K3SmAs2S8 (C2/c, #15) | r²SCAN and r²SCAN+rVV10 | high-frequency dielectric constant ε_∞ 4.05 | phonon contribution to the static permittivity 5.25 | optical refractive index 2.01 | refractive index anisotropy (Δn) 0.203 | optical reflectivity at photon energies below E_g 0.113 | electronic contribution to the polarizability 45.4 Å³ per formula unit
HfPt5Ge (P4/mmm) | r²SCAN | density of states at the Fermi level 0.12 per eV per atom
hexagonal Lu(10-10) on an orthorhombic SrSnO3(010) substrate | r²SCAN+rVV10 with HSE06 band edges (remark: this method failed a lab check: a barrier's change between two metals on one substrate) | Schottky barrier height for electrons -0.57 eV | Schottky barrier height for holes 4.14 eV
NaBa3TaO6 (R-3c), holes | r²SCAN with spin–orbit coupling (remark: The holes are so heavy that they may hop rather than move in bands, which the calculation assumes) | thermoelectric power at 600 K and a carrier density of 1e+18 cm⁻³ 821 μV K⁻¹ | thermoelectric power at 600 K and a carrier density of 1e+19 cm⁻³ 622 μV K⁻¹ | thermoelectric power at 600 K and a carrier density of 1e+20 cm⁻³ 424 μV K⁻¹ | thermoelectric power at 600 K and a carrier density of 1e+21 cm⁻³ 226 μV K⁻¹
Fr3Hg2F7 (I4/mmm, #139) | r²SCAN | E above hull 0.0 meV atom⁻¹ | density 7.68 g cm⁻³ | formation energy with SOC -2.275 eV per atom
SnAu (P6/mmm, #191), 2 + 2 superlattice | PBEsol | volume per atom 22 Å³/atom; vs expt.: SnAu (P63/mmc): volume 22.35 Å³/atom (diffraction)
C12H16CaK2N12O16 (C2/m, #12) | r²SCAN+rVV10 | formation energy from the elements -1.0 eV per atom
PO2 (P2_1/m, #11) | r²SCAN+rVV10 | E above hull 101 meV atom⁻¹ | E_coh 5.00 eV per atom | density 2.89 g cm⁻³; vs expt.: PO2 (orthorhombic): density 2.539 g/cm³ (293 K)
Co6Ge2P (P-62m, #189) | r²SCAN | mean atoms-in-molecules (AIM) basin volume for Co 10.7 Å3 | mean atoms-in-molecules (AIM) basin volume for Ge 13.5 Å3 | mean atoms-in-molecules (AIM) basin volume for P 12.0 Å3
CuInSn (C2/m, #12) | r²SCAN | Fermi-level DOS projected onto Cu 3d orbitals (per eV per Cu atom) 0.081 | Fermi-level DOS projected onto In 5s orbitals (per eV per In atom) 0.11 | Fermi-level DOS projected onto In 5p orbitals (per eV per In atom) 0.37 | Fermi-level DOS projected onto Sn 5s orbitals (per eV per Sn atom) 0.091 | Fermi-level DOS projected onto Sn 5p orbitals (per eV per Sn atom) 0.35
Rb3Ti2Br9 (Cmc2_1, #36) | r²SCAN+U+rVV10 | magnetic polarization J 0.053 T
CrP4 (C2/c, #15) | r²SCANh | formation energy from the elements -0.3 eV per atom
Pd2ZrSb (P63/mmc) | r²SCAN | shortest Pd–Sb distance 2.70 angstrom | shortest Pd–Zr distance 2.91 angstrom
SrCu2Te2 (I4/mmm) | PET-MAD-S 1.6+D3(BJ) (machine-learned potential) | lowest zone-centre optic mode frequency (negative when imaginary) 51.31 cm-1
Mn5GaAl4 (P4/mmm, #123) | WC | electronic DOS in a window of about ±0.2 eV centered on the Fermi energy 1.146 states/eV per atom | spin polarization P close to the Fermi level -52.96 % | maximum spin magnetic moment on a single atom 2.194 μ_B
ScVO2(SeO3)2 (P21/c) | r²SCAN shifted to the HSE06 gap | direct absorption onset at α = 1 μm⁻¹ 4.21 eV | calculated excess of the optical onset over the energy gap 0.07 eV | direct absorption onset at α = 10 μm⁻¹ 4.50 eV | coefficient of direct absorption for 589 nm light 0.00 per μm | limiting efficiency of a 0.5-micrometre-thick solar cell based on the direct absorption spectrum 0.0 %
stannite-type Cu2CdSiTe4, Ru dopant on a Cd site, 1 in 4 | PBEsol (remark: doubtful) | total spin magnetic moment of the cell 0.000 μ_B | maximum spin magnetic moment on a single atom 0.000 μ_B
(0001)-oriented AlTi3N2 MAX phase surface, terminated by Ti over N and, on the other side, terminated by Al over Ti | r²SCAN | averaged surface energy E_surf 2.44 J m⁻² | average of the principal surface stresses (mean of both faces, tension positive) 1.2 N/m
PtGeSe (Pca2_1, #29), S dopant on a Se site, in the growth that favours it most | r²SCAN with HSE06 band edges | formation energy E_f of the defect with charge 0 for a Fermi level at the top of the valence band 0.15 eV
Mn3SnO8 (R-3m, #166) | r²SCAN+U | calculated E_g 2.4 eV
AgBiPdS3 (P2_12_12_1, #19) | HSE06 | calculated direct gap E_g^dir 1.53 eV | bandgap calculated with spin–orbit coupling (SOC) 1.39 eV | calculated smallest direct gap including spin–orbit coupling (SOC) 1.39 eV
Cu2C3S3 (P-1), electrons | r²SCAN with spin–orbit coupling (remark: The undoped crystal's own electrons and holes change the coefficient by 10 μV/K or more up to 10²¹ per cm³ at 300 K, up to 10²¹ at 600 K and up to 10²¹ at 900 K, and the second set's often at heavier doping and lower temperature too. Those values hang on the overlap, and on giving electrons and holes the same relaxation time. r2SCAN can close a real gap. HSE06 gives these bands no gap) | largest ratio of power factor to scattering time at 300 K 2.7 ×10¹⁰ W/(m K² s) | largest ratio of power factor to scattering time at 600 K 7.7 ×10¹⁰ W/(m K² s) | largest ratio of power factor to scattering time at 900 K 11 ×10¹⁰ W/(m K² s)
MgBeTe2 (I-42d, #122), temperature: 300 | r²SCAN+rVV10 | κ_L,c(300 K) from DFT (r2SCAN) + phonon BTE 14.08 W m⁻¹ K⁻¹
Cs2PtNpO6 (I4/mmm, #139) | r²SCAN | number of 5f electrons per neptunium atom in filled states 3.7 | barycentre of the filled part of the Np 5f band referenced to the valence band edge E_v -1.72 eV | number of 2p electrons per oxygen atom in filled states 4.7 | barycentre of the filled part of the O 2p band referenced to the valence band edge E_v -2.99 eV